Calculated properties

L12 Pd3Ti
functional: GGA-PBE
computed electronic band gap: 0.0 eV

Be10P2Se7 (space group I-4m2)
functional: r2SCAN+rVV10
computed Kane energy E_P of the lowest direct interband transition: 1.17 eV

2H-tungsten disulphide, 2D slab, 5 layers
functional: r2SCAN+rVV10
cleaving energy: 0.4 J m-2

B4C3 (space group R-3m)
functional: GGA-PBEsol
E_form: 0.2 eV per atom

tolovkite (IrSSb) (space group P213)
functional: r²SCAN
computed E_g^dir: 1.86 eV

rock-salt lanthanum antimonide
functional: SCAN
density of states within about 0.4 eV of the Fermi energy: 0.134 states/eV per atom

germanium carbide (space group R-3m), +2% uniaxial strain along [1-100]
functional: GGA-PBEsol
reciprocal of the direction-averaged inverse hole effective mass: 0.297 m0
total energy per atom referenced to zero strain: 5.009 meV/atom
uniaxial normal stress (compression negative): 6.989 GPa

cadmium metaarsenate (space group P-31m), at 1.5 GPa
functional: GGA-PBEsol
volume per atom: 11 Å³ per atom
experiment: CdAs2O6 (P-31m) at ambient pressure: volume 10.91 Å³/atom (293 K, diffraction)